## CmO$_2$ (No. 225)
PBEsol+SOC results
largest local magnetic moment (spin contribution): 5.640 μB
magnitude of the largest atomic orbital magnetic moment: 0.640 μB

## La$_2$W$_2$O$_9$ (No. 2), Hf incorporated on the La sublattice (site 2 of 2), 1 out of 4
HSE06 results
remark: doubtful: the result may have an error that comes from the set-up or the analysis
largest local magnetic moment (spin contribution): 0.384 μB

## TlFeBr$_3$(010) surface (No. 62), 3.8 Å thick film
HISS results
largest local magnetic moment (spin contribution): 3.606 μB

## Cs$_2$Li$_2$RhO$_4$ (No. 71)
r2SCAN results
largest local magnetic moment (spin contribution): 0.585 μB

## NaAlVO$_4$ (No. 82)
TM results
largest local magnetic moment (spin contribution): 0.887 μB

## FeBr$_3$ (No. 148)
rVV10 results
remark: not the ground state
largest local magnetic moment (spin contribution): 3.796 μB
measured: ordered moment 4.9 μB (single crystal, for Fe, 4.8 K, single-crystal neutron diffraction)

## V$_2$Pt$_3$S$_4$Se$_6$ (No. 156), -1.5% equibiaxial strain in (0001)
HSE06+D3(BJ) results
largest local magnetic moment (spin contribution): 1.349 μB

## LiSc2OsO6 (P21/c), +1.5% biaxial strain in the (001) plane
r2SCAN-L results
largest local magnetic moment (spin contribution): 1.979 μB